Arsenic's electron affinity is 0.80 eV. Tin has an electron affinity of 1.11 eV. The element tungsten has an electron affinity of 0.82 eV. The element yttrium has an electron affinity of 0.31 eV. In the gas phase, astatine has an electron affinity of 2.42 eV as a free atom. The electron affinity of magnesium is not positive, as its atom forms no stable anion. The electron affinity of the potassium atom is 0.50 eV. The electron affinity of ytterbium is not positive, as its atom forms no stable anion. What is the electron affinity of iridium? It is 1.56 eV. Indium's electron affinity is 0.38 eV.